Simulation summary

Ba3MgSe8Y3 (R-3m) | r2SCAN+rVV10 | formation energy -2.1 eV per atom
Si4Y5 (P4_12_12) | r2SCAN meta-GGA | states at the Fermi level per eV per atom of its element (Y 4d) 1.12 | states at the Fermi level per eV per atom of its element (Si 3p) 0.22
S6Se2TaW3 (P3m1) | rVV10 | elastic constant C33 58.90 GPa | elastic constant C44 11.88 GPa | Poisson's ratio (Hill average) 0.254
CaMg2Ni9 (R-3m) | r2SCAN meta-GGA | plasma frequency 3.70 eV | rms Fermi velocity 3.09 ×10⁵ m/s | resistivity times mean free path 12.9 ×10⁻¹⁶ Ω m² | lowest plasma frequency 3.34 eV | highest plasma frequency 3.86 eV | resistivity times mean free path along best axis 12.0 ×10⁻¹⁶ Ω m²
B2 RuZr | optB88-vdW | formation energy -0.7 eV per atom; vs lab value: formation enthalpy -137 kJ/mol (calorimetry)
TlInF3 (I4/mmm) | r2SCAN meta-GGA | mean Bader basin volume (Tl) 29.4 Å³ | mean Bader basin volume (In) 17.6 Å³ | mean Bader basin volume (F) 14.7 Å³
AsCaFMgO4 (C2/c), hole self-trapping | r2SCAN meta-GGA | trapping energy 1.13 eV | level above valence band 2.75 eV | distortion energy 1.62 eV
BiSbTe3 (Pmn2_1) | r2SCAN+D3(BJ) | electron effective mass 0.23 electron masses